Simulation summary

crystal  symmetry  case  theory  atomic volume [Å³ per atom]  lab value
Sr2Pd2Ag  C2/c  -  r²SCAN  24  -
tin lead selenide (SnPb2Se3)  #164  -  GGA-PBEsol  28  -
CrFe2Ru  P4/mmm  -  r²SCAN  13  -
Fe(SeO3)2  #14  -  r2SCAN+U  15  -
Ru3Rh  P63/mmc  -  r²SCAN  14  -
HfFe2Pd9 intermetallic  #123  -  PET-OMat-S (machine-learned potential)  15  -
Ti3Pd3Pt2 intermetallic  #47  -  r²SCAN  15  -
CoSiGe  #127  (1+1) SL  GGA-PBEsol  13  -
NaLi2AsS4  #31  -  r²SCAN  22  -
KSrCO3F  #187  -  GGA-PBEsol  16  volume 16.07 Å³/atom (293 K, diffraction)
Sr2PdAu3Sn4 intermetallic  #115  -  r²SCAN  25  -
barium terbium oxide (Ba3Tb4O9)  #155  -  r²SCAN  17  -
Ti3IrRhIn3 intermetallic  #174  -  r2SCAN+SOC  18  -
Ti2RhAu intermetallic  #139  -  r²SCAN  16  -
TiTa5Ge3  R3  -  GGA-PBEsol  18  -
PbN2Br2  #12  -  r2SCAN+rVV10  31  -
Rb2K3TlCd2Ga2Se8  P21  -  r²SCAN  31  -
lanthanum silver molybdenum oxide (LaAgMo2O8)  #82  -  r²SCAN  14  -
Ga  #72  spin-paired calculation  r²SCAN  18  Ga (Cmcm): volume 18.68 Å³/atom (257 K, diffraction)
OsO2F3  #14  -  r2SCAN+rVV10  13  volume 13.59 Å³/atom (133 K, diffraction)
Nb6Ga5Ge2Si5  Pmma  -  r²SCAN  16  -
scandium indium nitride (Sc2InN3)  #71  pressurized to 5 GPa  BEEF-vdW  12  -
zinc palladium fluoride (ZnPdF6)  #148  -  r²SCAN  12  volume 12.10 Å³/atom (diffraction)
strontium tin selenide (SrSn3Se4)  #6  -  optB86b-vdW  28  -
C15 LaNi2  Fd-3m  -  BLYP  18  volume 16.56 Å³/atom (diffraction)
SrCdAsI  #166  (0001) biaxial strain, ε = +2%  rVV10  34  -
ordered Cu3In0.5Al0.5  #187  -  GGA-PBEsol  13  -
rocksalt TiN  -  (111) biaxial strain, ε = -2.4%  LAK  9  unstrained TiN (Fm-3m): volume 9.49 Å³/atom (diffraction)
ottemannite (Sn2S3)  #62  +1% strain applied along the [010] axis  PET-MAD-S 1.6 (machine-learned potential)  25  unstrained Sn2S3 (Pnma): volume 23.28 Å³/atom (diffraction)
calcium gallium oxide (Ca2Ga2O5)  #46  -  HSE  12  -
Ca2Mn2Rh2As3P  #5  -  PET-OMat-S (machine-learned potential)  17  -
gallium niobium oxide (GaNb3O9)  #7  -  r²SCAN  12  -